Q: What does r2SCAN+U give for double perovskite WMnCa2O6?
A: The calculated band gap is 2.27 eV.

Task: estimate the r2SCAN+rVV10 with HSE06 band edges result for the cubic PbS(111)/monoclinic NdCuS2(001) heterointerface (remark: 4f levels left out).
Answer: valence offset (film less substrate) 1.15 eV

Task: estimate the MACE-MPA-0 (machine-learned potential) result for orthorhombic AlTlBa2O5 (Imma, No. 74).
Answer: lowest optical phonon at the zone centre (negative if imaginary) -68.73 cm⁻¹

Task: estimate the r2SCAN+DMFT at 600 K with a fixed double counting, paramagnetic result for tetragonal Pd9CoNb2 (I4/mmm, No. 139) (double counting: fixed, bands: r2scan, kelvin: 600).
Answer: paramagnet's gap by DMFT 0.0 eV, paramagnet's largest lasting local moment along one axis by DMFT 1.81 μB and largest instantaneous local moment along one axis by DMFT 1.93 μB

Task: estimate the r2SCAN meta-GGA result for Ta2Pd8Al (Immm).
Answer: states at the Fermi level 0.36 per eV per atom

Task: estimate the r2SCAN+U+rVV10 result for monoclinic Mn5CoO12 (C2/m, No. 12).
Answer: vibrational free energy (50 K) 83 meV/atom, vibrational free energy (100 K) 83 meV/atom, vibrational free energy (200 K) 78 meV/atom, vibrational free energy (298 K) 67 meV/atom, vibrational free energy (600 K) 3 meV/atom and vibrational free energy (1000 K) -136 meV/atom

Q: What does r2SCAN meta-GGA give for tetragonal RuCa2O4 (I4/mmm, No. 139)?
A: The permittivity at 633 nm (ε1) is 4.4 and the permittivity at 633 nm (ε2) is 0.12.

Q: What does DFT-LDA give for tetragonal AgCu2Sb (P4/mmm, No. 123)?
A: The volume is 15.3 Å³/atom.

Q: What does r2SCAN+rVV10 give for Pnma SrZrO3(010) on P4mm BaTiO3(100)?
A: The work of separation is 3.10 J/m², the shortest distance across is 1.92 Å and the interface dipole is -2.87 eV.

Task: estimate the HSE06 hybrid DFT result for C11H18Cl2N4OPdS (P-1).
Answer: calculated band gap 4.66 eV

Q: What does CHGNet 0.3.0 (machine-learned potential) give for rutile MgF2 (P42/mnm, No. 136) (ε_biax = -1% in the (001) plane)?
A: The volume is 11.2 Å³/atom.
Measurements on unstrained MgF2 (P42/mnm) find a volume of 10.73 Å³/atom (diffraction).

Q: What does r2SCAN meta-GGA give for orthorhombic MoTaCr2C4 (Pmm2, No. 25) (uniaxial strain ε = -0.75% along [010])?
A: The longest distance from Ta to its first shell of neighbours is 2.232 Å and the mean transverse strain is 0.174 %.

Q: What does SG4 give for a (11-20)-oriented rhombohedral ZnV2N surface (R-3m, No. 166) (7.1 Å thick) (remark: doubtful: it includes the strain energy of another functional's geometry)?
A: The surface energy is 2.56 J/m2.

Q: What does HSE06 hybrid DFT give for monoclinic InTl3S2 (C2/m, No. 12)?
A: The calculated band gap is 0.00 eV.

Task: estimate the r2SCAN + spin-orbit coupling result for n-type carriers in monoclinic GaAgSeS (Cc, No. 9).
Answer: Seebeck coefficient at 900 K (doping 1e+18 per cm³) -396 μV/K, Seebeck coefficient at 900 K (doping 1e+19 per cm³) -209 μV/K and Seebeck coefficient at 900 K (doping 1e+20 per cm³) -75 μV/K

Q: What does r2SCAN meta-GGA give for orthorhombic RhNiCoTa (Pmmm, No. 47)?
A: The magnetic moment is 0.22 μB/atom.

Q: What does HSE06+D3 give for monoclinic Bi7PbO8Cl8 (Pm, No. 6) (non-spin-polarized)?
A: The density is 7.90 g/cm³.

Q: What does r2SCAN meta-GGA give for rhombohedral Ga2Pd7Ca3 (R-3m, No. 166)?
A: The absorption of a small sphere in water (400 to 700 nm) is 21 μm²/μm³ and the absorption of a small sphere in water (700 to 1350 nm) is 5.0 μm²/μm³.

Task: estimate the r2SCAN meta-GGA result for Cu6GaGe (P-6m2).
Answer: field gradient Vzz (Ga) -0.49 ×10²¹ V/m², field gradient's asymmetry (Ga) 0.00, quadrupole coupling size (Ga) 2.04 MHz, highest NQR line (Ga) 1.02 MHz, field gradient Vzz (Ge) -1.09 ×10²¹ V/m² and field gradient's asymmetry (Ge) 0.00

Task: estimate the r2SCAN meta-GGA result for orthorhombic ScAgCaSe3 (Cmcm, No. 63).
Answer: field gradient Vzz (Ag) 4.03 ×10²¹ V/m², field gradient's asymmetry (Ag) 0.23, field gradient Vzz (Ca) 1.27 ×10²¹ V/m², field gradient's asymmetry (Ca) 0.74, quadrupole coupling size (Ca) 1.25 MHz and highest NQR line (Ca) 0.252 MHz

Task: estimate the r2SCAN+DMFT at 600 K with a fixed double counting result for tetragonal Cr9Te (P4/nmm, No. 129) (double counting: fixed, bands: r2scan, kelvin: 600).
Answer: magnetic ions' share of the states at the poorer edge of the gap by DMFT, taken as 0 if there is no gap or a wide band sets it 0.00 % and mean lasting moment of the Cr atoms by DMFT 0.43 μB

Q: What does r2SCAN meta-GGA give for CdP2 (Pna21)?
A: The band edge's slope at 300 K (valence edge at a fixed lattice) is 0.19 meV/K, the band edge's zero point shift (valence edge at a fixed lattice) is 29 meV and the band edge's shift at 300 K (valence edge at a fixed lattice) is 70 meV.

Task: estimate the rev-vdW-DF2 result for cubic In3La (Pm-3m, No. 221).
Answer: longitudinal speed of sound 3.50 km/s, transverse speed of sound 1.95 km/s and Debye temperature 216 K
Measurements on it find a Debye temperature of 170 K (AuCu3 type, calorimetric, fit to heat capacity over 7-300 K).

Task: estimate the r2SCAN meta-GGA result for monoclinic Cu2PtLa2 (C2/m, No. 12).
Answer: wavelength (dip in reflectance) 490 nm and reflectance (dip in reflectance) 41 %

Q: What does r2SCAN+rVV10 give for tetragonal Na2KRbTe2 (P4mm, No. 99)?
A: The electron mass (in the ab plane) is 0.26 m_e and the electron mass (along c) is 0.24 m_e.

Q: What does r2SCAN meta-GGA give for cubic perovskite CaRbH3?
A: The shear modulus is 21 GPa and the Young's modulus is 49 GPa.

Q: What does r2SCAN+rVV10 give for Te45Se35Si15Ge5 glass (remark: a learned potential made the glass; the alloy has partly unmixed)?
A: The static dielectric constant is 17.1.

Q: What does r2SCAN meta-GGA give for tetragonal Pt2LuSi2 (P4/nmm, No. 129)?
A: The highest phonon frequency is 414 cm-1, the mean phonon frequency is 186 cm-1, the Debye temperature of the mean phonon frequency is 356 K, the widest phonon gap is 123 cm-1, the zero point energy is 34.5 meV/atom and the isochoric specific heat at 298 K is 0.184 J/(g K).

Task: estimate the r2SCAN meta-GGA result for Ba2RhO4 (I4/mmm).
Answer: interband ε2 (0.5 eV) 0.23, interband ε2 (0.75 eV) 0.02, interband ε2 (1 eV) 0.15, interband ε2 (1.25 eV) 0.53, interband ε2 (1.5 eV) 2.8 and interband ε2 (2 eV) 3.7

Q: What does r2SCAN meta-GGA give for MgCd3O4 (Cmmm)?
A: The vibrational free energy (50 K) is 47 meV/atom, the vibrational free energy (100 K) is 45 meV/atom, the vibrational free energy (200 K) is 32 meV/atom, the vibrational free energy (298 K) is 11 meV/atom, the vibrational free energy (600 K) is -96 meV/atom and the vibrational free energy (1000 K) is -295 meV/atom.

Task: estimate the r2SCAN meta-GGA result for Hf2IrIn (P4/mmm).
Answer: elastic constant (C11) 262 GPa, elastic constant (C12) 95.5 GPa, elastic constant (C13) 82.8 GPa, elastic constant (C33) 224 GPa, elastic constant (C44) 68.4 GPa and elastic constant (C66) 60.5 GPa

Q: What does r2SCAN meta-GGA give for rhombohedral U3SrBa2N8 (R3m, No. 160)?
A: The bulk modulus is 82 GPa.